Computed values

* BeCl2 (Pn-3m): r²SCAN0 formation energy from the elements -1.65 eV/atom [measured: BeCl2 (phase not stated): formation enthalpy -490.4 kJ/mol (298.15 K)]
* MoNbH2 (P-6m2, #187): DFT-r2SCAN formation energy from the elements -0.03 eV/atom
* V3Li4O8 (P4332, #212): r²SCAN+U formation energy from the elements -2.44 eV/atom
* Ta4MoWC2N4 (Cm): DFT-PBEsol formation energy from the elements -0.78 eV/atom
* CrLaOSe2 (Pnma, #62): DFT-PBE formation energy from the elements -1.83 eV/atom
* α-gallium oxide hydroxide: r²SCAN+D4 formation energy from the elements -1.77 eV/atom [measured: formation enthalpy -705.1 kJ/mol, or -1.827 eV/atom (powder, from solubility measurements and heat-capacity entropy)]
* RbTeSe (Cm, #8): r²SCAN+rVV10 formation energy from the elements -0.75 eV/atom
* Cs3GeTe3 (C2/m): DFT-PBE formation energy from the elements -0.84 eV/atom
* AgPO3 (silver(I) metaphosphate) (P4122, #91): DFT-PBE formation energy from the elements -1.51 eV/atom
* CaCs2H4 (I4/mmm, #139): DFT-r2SCAN formation energy from the elements -0.45 eV/atom
* Bi2AgLa (P4/nmm, #129): r²SCAN+rVV10 formation energy from the elements -0.70 eV/atom
* CoLi2GeO4 (Pc, #7): DFT-r2SCAN formation energy from the elements -1.89 eV/atom
* GaPtZr (P-62c, #190): DFT-r2SCAN formation energy from the elements -1.08 eV/atom
* Cu2La (P6/mmm, #191): MACE-MPA-0 (machine-learned potential) formation energy from the elements -0.22 eV/atom
* BiBaCsPoO6 (F-43m, #216): DFT-HSE06 formation energy from the elements -1.36 eV/atom
* ThCo2Be2 (I4/mmm): DFT-PBE formation energy from the elements -0.26 eV/atom
* CrTiKH7 (Cmme, #67): DFT-PBE formation energy from the elements -0.14 eV/atom
* NaCl-type sodium hydride: rev-vdW-DF2 formation energy from the elements -0.26 eV/atom [measured: formation enthalpy -56.275 kJ/mol (298.15 K)]
* Dy3O4I (Cmcm, #63): DFT-PBE formation energy from the elements -3.24 eV/atom
* Co2Pd (P-3m1): PET-OMat-S (machine-learned potential) formation energy from the elements 0.07 eV/atom
* TiS2 (Pbcn): DFT-r2SCAN formation energy from the elements -1.41 eV/atom [measured: TiS2 (P-3m1): formation enthalpy -407 kJ/mol (powder, thermochemical tables of Kubaschewski et al.)]
* LiHoF4 (holmium lithium fluoride) (Cmmm, #65): r²SCAN+rVV10 formation energy from the elements -3.92 eV/atom
* YCa2F7 (P-1, #2): DFT-r2SCAN formation energy from the elements -4.30 eV/atom
* Mo2BaN4 (I-4, #82): DFT-r2SCAN formation energy from the elements -0.64 eV/atom